Computed values

PBEsol run on Mg3BN3 (P4/mmm) finished: lowest zone-center optical phonon frequency (negative if imaginary) = 144.8 cm^-1, mean linear expansion coefficient α at 300 K = 11.88 10⁻⁶/K, linear thermal expansion coefficient perpendicular to the c axis at 300 K = 14.27 10⁻⁶/K, c-axis coefficient of thermal expansion (CTE) at 300 K = 7.083 10⁻⁶/K, overall Grueneisen parameter (T = 300 K) = 1.534, constant-pressure heat capacity at 300 K = 126.35 J/(mol K)
r2SCAN run on hexagonal Mn₃Sn finished: convex hull distance ΔE_hull = 17 meV per atom, cohesive energy = 3.28 eV/atom, Fermi-level density of states = 0.73 per eV per atom, bare Sommerfeld coefficient = 6.84 mJ/(mol K²), mass per unit volume = 7.13 g/cm3, DFT+SOC formation energy = -0.038 eV/atom; vs measured: Sommerfeld coefficient = 32.48 mJ/(mol K²) (single crystal, fit over 2-15 K, low-temperature specific heat)
r2SCAN run on AgAu5Si (P4/mmm) finished: convex hull distance ΔE_hull = 25 meV per atom, cohesive energy = 3.54 eV/atom, Fermi-level density of states = 0.31 per eV per atom, bare Sommerfeld coefficient = 5.04 mJ/(mol K²), mass per unit volume = 15.1 g/cm3, DFT+SOC formation energy = -0.021 eV/atom
r2SCAN run on BaMgIn₃ (I4mm, #107) finished: convex hull distance ΔE_hull = 45 meV per atom, cohesive energy = 2.64 eV/atom, Fermi-level density of states = 0.38 per eV per atom, bare Sommerfeld coefficient = 4.45 mJ/(mol K²), mass per unit volume = 5.66 g/cm3
r2SCAN run on Y₃AgAu₂ (P4/mmm, #123) finished: convex hull distance ΔE_hull = 23 meV per atom, cohesive energy = 4.40 eV/atom, Fermi-level density of states = 0.53 per eV per atom, bare Sommerfeld coefficient = 7.44 mJ/(mol K²), mass per unit volume = 9.14 g/cm3, DFT+SOC formation energy = -0.743 eV/atom
PBEsol+DMFT run on MgNbZn₂ (P4/mmm, #123) finished: Sommerfeld coefficient γ = 2.956 mJ/(mol K²)
first-order quasi-harmonic phonons in HSE06 (with r2SCAN's k-mesh correction) run on Y₂WN₄ (Pnma, #62) finished: HSE06 direction-averaged linear CTE at 300 K = 6.1 10⁻⁶/K, mean αL (HSE06, 300–1000 K) = 7.1 10⁻⁶/K, Grüneisen γ (300 K, HSE06) = 1.18, HSE06-calculated thermal pressure slope αV·KT at 300 K = 2.38 MPa/K, HSE06-calculated bulk modulus in the Reuss approximation at T = 300 K = 128.7 GPa, constant-pressure heat capacity Cp at 300 K (HSE06) = 131.6 J/(mol K)
r2SCAN run on AlIrF₆ (R3̄, #148) finished: heat capacity at constant volume (50 K) = 20.0 J/(mol K), heat capacity at constant volume (100 K) = 60.0 J/(mol K), heat capacity at constant volume (200 K) = 121.6 J/(mol K), heat capacity at constant volume (298 K) = 153.6 J/(mol K), heat capacity at constant volume (600 K) = 185.6 J/(mol K), heat capacity at constant volume (1000 K) = 194.4 J/(mol K)
r2SCAN run on Mg₂Ag₃Zn₃ (Pmmm, #47) finished: convex hull distance ΔE_hull = 49 meV per atom, cohesive energy = 2.15 eV/atom, Fermi-level density of states = 0.24 per eV per atom, bare Sommerfeld coefficient = 4.56 mJ/(mol K²), mass per unit volume = 7.20 g/cm3
r2SCAN run on α-Na₂B₁₂H₁₂ finished: vib. entropy (50 K) = 29 J/(mol K), vib. entropy (100 K) = 73 J/(mol K), vib. entropy (200 K) = 146 J/(mol K), vib. entropy (298 K) = 224 J/(mol K), vib. entropy (600 K) = 463 J/(mol K), vib. entropy (1000 K) = 712 J/(mol K)
r2SCAN, harmonic, at constant volume run on SrAl₂Sb₂O₇ (R32, #155) finished: harmonic phonon specific heat Cph at 298 K using the r2SCAN functional = 220 J/(mol K)
r2SCAN run on SrNi₄Au₈ (I4/mmm, #139) finished: convex hull distance ΔE_hull = 72 meV per atom, cohesive energy = 3.83 eV/atom, Fermi-level density of states = 0.55 per eV per atom, bare Sommerfeld coefficient = 16.9 mJ/(mol K²), mass per unit volume = 14.54 g/cm3, DFT+SOC formation energy = -0.159 eV/atom
r2SCAN run on MgGa6 (P4/nbm) finished: convex hull distance ΔE_hull = 61 meV per atom, cohesive energy = 2.69 eV/atom, Fermi-level density of states = 0.31 per eV per atom, bare Sommerfeld coefficient = 5.11 mJ/(mol K²), mass per unit volume = 5.61 g/cm3
r2SCAN run on Zr6PtAl2 (P-62m) finished: convex hull distance ΔE_hull = 8 meV per atom, cohesive energy = 5.76 eV/atom, Fermi-level density of states = 0.97 per eV per atom, bare Sommerfeld coefficient = 20.52 mJ/(mol K²), mass per unit volume = 7.00 g/cm3, DFT+SOC formation energy = -0.541 eV/atom
r2SCAN run on Ca₂Pd₉Ga₃ (C2/c, #15) finished: convex hull distance ΔE_hull = 0.0 meV per atom, cohesive energy = 4.25 eV/atom, Fermi-level density of states = 0.39 per eV per atom, bare Sommerfeld coefficient = 12.9 mJ/(mol K²), mass per unit volume = 8.92 g/cm3
PBEsol+DMFT run on CoPt₅ (P6̄2m, #189) finished: Sommerfeld coefficient γ = 75.66 mJ/(mol K²)
r2SCAN run on wurtzite BP (P63mc) finished: average atomic volume at 300 K = 11.79 Å³/atom, crystal density (300 K) = 2.94 g/cm3, bulk modulus without zero-point or thermal effects = 170 GPa, inverse compressibility at 0 K = 165 GPa, inverse compressibility at 300 K = 165 GPa, constant-pressure heat capacity at 300 K = 29.4 J/(mol K); vs measured: BP (F-43m): volume = 11.68 Å³/atom (diffraction), bulk modulus = 173 GPa; BP (cubic, F-43m): heat capacity = 29.6 J/(mol K); BP (sphalerite, F-43m): density = 2.9 g/cm³ (low-temperature form)
PBEsol+DMFT run on CoNiAgSb4 (C2/m) finished: Sommerfeld coefficient γ = 10.570 mJ/(mol K²)
r2SCAN, quasi-harmonic to first order, at constant pressure, with the electrons' part, if any run on LiNi₃ (Pm3̄m, #221) finished: r2SCAN isobaric heat capacity at 300 K = 91.2 J/(mol K)
r2SCAN+rVV10 run on BaTm₂Se₄ (Pnma, #62) finished: vib. entropy (50 K) = 39.9 J/(mol K), vib. entropy (100 K) = 113.4 J/(mol K), vib. entropy (200 K) = 218.4 J/(mol K), vib. entropy (298 K) = 284.9 J/(mol K), vib. entropy (600 K) = 404.6 J/(mol K), vib. entropy (1000 K) = 493.5 J/(mol K)
r2SCAN, harmonic run on Ca3MnN3 (P63/m) finished: r2SCAN ratio of the top to the bottom of the first phonon gap (1 if gapless) = 1.04, zero-point energy (ZPE) calculated with r2SCAN = 58.6 meV per atom, vibrational contribution to the entropy at 298 K using the r²SCAN functional = 147.7 J/(mol K)
r2SCAN run on Sr₂Ag₄InSn₃ (P4̄m2, #115) finished: convex hull distance ΔE_hull = 17 meV per atom, cohesive energy = 3.09 eV/atom, Fermi-level density of states = 0.42 per eV per atom, bare Sommerfeld coefficient = 9.8 mJ/(mol K²), mass per unit volume = 7.06 g/cm3, DFT+SOC formation energy = -0.371 eV/atom
r2SCAN run on CaPtAs (I4₁md, #109) finished: convex hull distance ΔE_hull = 0.0 meV per atom, cohesive energy = 4.70 eV/atom, Fermi-level density of states = 0.30 per eV per atom, bare Sommerfeld coefficient = 2.10 mJ/(mol K²), mass per unit volume = 8.07 g/cm3, DFT+SOC formation energy = -1.131 eV/atom
r2SCAN+rVV10 run on amorphous Ti52La36Al12 oxide (remark: a learned potential made the glass) finished: S_vib(300 K) = 2.37 k_B per atom, zero-point vibrational energy = 69.0 meV per atom
r2SCAN+rVV10 run on KPt₂Se₃ (R3̄m, #166) finished: heat capacity at constant volume (50 K) = 52.2 J/(mol K), heat capacity at constant volume (100 K) = 102.0 J/(mol K), heat capacity at constant volume (200 K) = 134.4 J/(mol K), heat capacity at constant volume (298 K) = 142.2 J/(mol K), heat capacity at constant volume (600 K) = 147.6 J/(mol K), heat capacity at constant volume (1000 K) = 148.8 J/(mol K)
PBEsol run on CuGaSn (F4̄3m, #216) finished: lowest zone-center optical phonon frequency (negative if imaginary) = 128.8 cm^-1, mean linear expansion coefficient α at 300 K = 18.04 10⁻⁶/K, overall Grueneisen parameter (T = 300 K) = 1.991, constant-pressure heat capacity at 300 K = 75.51 J/(mol K), absolute entropy at 298.15 K = 122.58 J/(mol K)
PET-MAD, harmonic, on a structure that the potential relaxed and DFT didn't run on Sr₃SnOS₄ (Pca2₁, #29) finished: edge ratio ν_high/ν_low of the lowest-lying vibrational band gap predicted by an ML potential (1 for a gapless spectrum) = 1.14, ZPE (MLIP) = 36.0 meV per atom, vibrational entropy at 298 K from a machine-learning potential = 290.7 J/(mol K)
r2SCAN run on MgGe₂O₅ (P1̄, #2) finished: average atomic volume at 300 K = 10.26 Å³/atom, crystal density (300 K) = 5.05 g/cm3, bulk modulus without zero-point or thermal effects = 144 GPa, inverse compressibility at 0 K = 137 GPa, inverse compressibility at 300 K = 132 GPa, constant-pressure heat capacity at 300 K = 142.4 J/(mol K)
r2SCAN run on Ni₃As (I4̄, #82) finished: convex hull distance ΔE_hull = 31 meV per atom, cohesive energy = 4.37 eV/atom, Fermi-level density of states = 0.51 per eV per atom, bare Sommerfeld coefficient = 4.80 mJ/(mol K²), mass per unit volume = 8.91 g/cm3
r2SCAN, harmonic, at constant volume run on Zr2BN (Cmcm) finished: harmonic phonon specific heat Cph at 298 K using the r2SCAN functional = 76.8 J/(mol K)
PBEsol+DMFT run on MgYCo4 (F-43m) finished: Sommerfeld coefficient γ = 77.34 mJ/(mol K²)
r2SCAN run on Ba₇Ga(BO₃)₆ (R3̄, #148) finished: heat capacity at constant volume (50 K) = 150 J/(mol K), heat capacity at constant volume (100 K) = 310 J/(mol K), heat capacity at constant volume (200 K) = 474 J/(mol K), heat capacity at constant volume (298 K) = 566 J/(mol K), heat capacity at constant volume (600 K) = 701 J/(mol K), heat capacity at constant volume (1000 K) = 758 J/(mol K)